Computed values

monoclinic GaAl$_{2}$N$_{3}$ (Cm), N self-interstitial (N$_{\mathrm{i}}$) / r²SCAN with HSE06 band edges (remark: further charges may be stable) / (3+/2+) level's depth below the conduction band minimum 4.28 eV / (2+/+) level's depth below the conduction band minimum 4.14 eV / (0/-) level relative to the valence band maximum 3.07 eV / (0/-) level's depth below the conduction band minimum 1.61 eV
monoclinic La$_{2}$AgSn$_{2}$(001) surface (C2/m), outermost layer Sn, subsurface Ag / DFT (r2SCAN) / electron work function 3.77 eV
ilmenite CdSnO3 (R-3) / hybrid DFT (HSE06) / calculated E$_{gap}$ 2.84 eV [experiment: band gap = 3.07 eV (ilmenite)]
monoclinic Na$_{2}$Ni$_{2}$TiS$_{4}$ (C2/m) / DFT (r2SCAN) / mean local plus induced spin moment per Ni atom 0.91 μB / mean local plus induced spin moment per Ti atom 0.20 μB
monoclinic AgSnO5As (C2/c, No. 15), arsenic antisite on the tin site / DD-RSH-CAM / (+/-) level relative to the valence band maximum 3.36 eV / (+/-) level's depth below the conduction band minimum 0.61 eV
Ho2CTe (P63/mmc), (10-10) surface / r²SCAN+rVV10 / electron work function 3.97 eV
ScMnB3C (Pbam) / DFT (r2SCAN) / highest magnetic moment on any atom 1.33 μB / spontaneous magnetization 0.00 T / abs((N_↑ − N_↓)/(N_↑ + N_↓)) at E$_{F}$ 0.00 % / min(E$_{non}$-FM) − E$_{FM}$ -13 meV per magnetic atom
monoclinic RhTeCl (C2/m), under +1.2% shear between [001] and [010] / DFT (LDA) / calculated E$_{gap}$ 0.61 eV [experiment: unstrained RhTeCl (C2/m): band gap = 0.7 eV (295 K, transmission EELS excitation onset)]